Computed values

Q: What does DFT (r2SCAN) give for tetragonal ZnNiO2 [I41/amd]?
A: The largest atomic moment is 1.59 μB, the magnetisation is 0.00 T and the lead of parallel spins over the best other order is -120 meV per magnetic atom.

Task: estimate the HSE06@PBE result for wurtzite BeO [P63mc].
Answer: calculated band gap 9.51 eV
Experimentally, it has a band gap of 10.6 eV.

Q: What does DD-r²SCANH with spin-orbit coupling give for rhombohedral K2Sn2O3 [R-3m]?
A: The calculated band gap is 2.28 eV.

Task: estimate the DFT (r2SCAN) result for cubic HfIr2Cu [Fm-3m].
Answer: density 17.16 g/cm³, energy above competing phases 166 meV/atom, cohesive energy 6.65 eV/atom and states at Fermi level 0.68 per eV per atom

Q: What does r²SCAN+rVV10 give for monoclinic KFe2TcS4 [Cm] (remark: the magnetic order is undecided)?
A: The magnetic moment is 0.00 μB per atom.

Q: What does vdW-DF-cx give for fluorite-type LuH2 [Fm-3m] (+0.75% (001) biaxial strain)?
A: The density of states within about 0.2 eV of the Fermi level is 0.192 states/eV per atom, the mean Fermi velocity is 7.211 10⁵ m/s, the energy relative to the unstrained cell is 0.575 meV/atom and the mean in-plane stress, positive in tension is 1.198 GPa.

Task: estimate the DFT (PBEsol) result for cubic Y4P3S [Pm-3m].
Answer: longitudinal speed of sound in a polycrystal 6.279 km/s, transverse speed of sound in a polycrystal 3.744 km/s and elastic Debye temperature 443.3 K

Task: estimate the DFT (r2SCAN) result for tetragonal TiRu2Os3Al4 [P4/mmm].
Answer: magnetic moment 0.00 μB per atom

Task: estimate the PBEsol+DMFT at 600 K result for Cr3IrO6F2 [Cmmm] (double counting: following, kelvin: 600).
Answer: magnetic ions' share of the states at the poorer edge of the gap by DMFT, taken as 0 if there is no gap or a wide band sets it 0.0 % and mean lasting moment of the Cr atoms by DMFT 2.8 μB

Task: estimate the r²SCAN+rVV10 result for a neutral Se vacancy defect (site 2 of 2) in monoclinic Pt3TeS3Se2 [Cm] (supercell of 27 atoms).
Answer: density of states within about 0.4 eV of the Fermi level 0.265 states/eV per atom

Task: estimate the r²SCAN+rVV10 result for ZnZrNI3 [Pmmn] (remark: or more).
Answer: electron mass in the heaviest direction 50 mₑ and hole mass in the heaviest direction 50 mₑ

Q: What does GLLB-SC give for 3C-SiC [F-43m]?
A: The calculated band gap is 2.50 eV.
In the lab, SiC (F-43m) shows a band gap of 2.2 eV (3C, 298 K).

Task: estimate the DFT (r2SCAN) result for monoclinic Sr2(BO3)(IO3) [Pm].
Answer: magnetic moment 0.00 μB per atom

Q: What does r²SCAN0 give for tetragonal AlAsO4 [I-4]?
A: The calculated least direct gap is 7.93 eV, the density is 2.80 g/cm³ and the energy above competing phases is 11 meV/atom.
As measured, AlAsO4 (trigonal, P3121) has a density of 3.359 g/cm³.

Q: What does DFT (PBE) give for hcp Re [P63/mmc]?
A: The volume is 14.9 Å³ per atom.
Experimentally, Re (P63/mmc) has a volume of 14.71 Å³/atom (diffraction).

Task: estimate the DFT (r2SCAN) result for bcc Nb (-3% uniaxial strain parallel to [110]) (remark: doubtful).
Answer: energy relative to the unstrained cell 2.590 meV/atom